Computed values

Nb₂Cu [P6₃/mmc] by MACE-MPA-0 (machine-learned potential) => volume 16.3 Å^3/atom
indium(I) bromide (InBr) [Pm-3m] by GW (G₀W₀@HSE06) => calculated energy band gap 2.24 eV [observed: InBr (Cmcm): band gap = 2.13 eV (single crystal, 2 K, wavelength-modulated absorption)]
LiGa₂Al₃O₈ [P4₃32], temperature: 300 by r2SCAN meta-GGA => κph ∥ c (300 K, BTE, r2SCAN) 29.03 W/m-K
K₃NdP₂S₈ [P2₁/c] by r²SCAN+rVV10 => C11 34.8 GPa, C12 15.5 GPa, C13 15.3 GPa, C22 36.8 GPa, C23 14.3 GPa, C33 32.2 GPa
Ca2CoAl4Ge2 [I4/mmm] by r2SCAN meta-GGA => interband imaginary permittivity ε″ at 0.5 eV 17, interband imaginary permittivity ε″ at 0.75 eV 17, interband imaginary permittivity ε″ at 1 eV 15, interband imaginary permittivity ε″ at 1.25 eV 13, interband imaginary permittivity ε″ at 1.5 eV 18, interband imaginary permittivity ε″ at 2 eV 17
ScCuO₃ [R-3c] by GGA-PBEsol => calculated density 5.307 g/cc, ⟨dNN⟩ 1.948 Å, a-axis lattice constant 5.271 Å, c lattice constant 12.21 Å, average distance from the Sc site to its 3 nearest neighbors 2.034 Å
TiAu₃Zn₂ [P4/mmm] by r2SCAN meta-GGA => occupation n_3d per Ti atom 2.9, occupied Ti 3d band center relative to the Fermi level -1.83 eV, occupation n_5d per Au atom 9.7, occupied Au 5d band center relative to the Fermi level -5.12 eV, occupation n_3d per Zn atom 10, occupied Zn 3d band center relative to the Fermi level -7.84 eV
Sr₂CrMoO₆ [P2₁/c] by HSE06 hybrid DFT => size of the largest magnetic moment inside any chromium atomic sphere 2.35 μB, size of the largest magnetic moment inside any molybdenum atomic sphere 0.48 μB